Calculated properties

Calculations on TlMo₃Se₃ (P6₃/m) with r2SCAN+rVV10 yield a heat of formation of -0.57 eV per atom. With r2SCAN+D4, we obtain for AuSbSe (Cm) a heat of formation of -0.12 eV per atom. With r²SCAN, we obtain for Li₇N₂Cl (C2/c) a heat of formation of -0.71 eV per atom. With r²SCAN, we obtain for LiScS₂ (Cm) (treated as non-magnetic) a heat of formation of -1.96 eV per atom. With r²SCAN, we obtain for KPd₃Bi₂ (P6/mmm) a heat of formation of -0.26 eV per atom. Calculations on K3RhH4F10 (P-1) with r2SCAN+rVV10 yield a heat of formation of -2.23 eV per atom. Calculations on DyOCl (R-3m) with r2SCAN+rVV10 yield a heat of formation of -3.54 eV per atom. When DyOCl (P4/nmm) is measured, the formation enthalpy is -986.2 kJ/mol (powder, average of published experimental values). With r2SCAN+U, we obtain for LiMn₃Cr₂O₈ (P1) a heat of formation of -2.20 eV per atom. Calculations on AuGa₂ (Fm3̄m) with revTPSS yield a heat of formation of -0.19 eV per atom. Calculations on ScRh₃H₄ (P4̄3m) with r²SCAN yield a heat of formation of -0.46 eV per atom. With r2SCAN+rVV10, we obtain for BiInF₆ (R3̄) a heat of formation of -2.68 eV per atom. Calculations on BaThO₃ (Imma) with PBE0 yield a heat of formation of -3.48 eV per atom.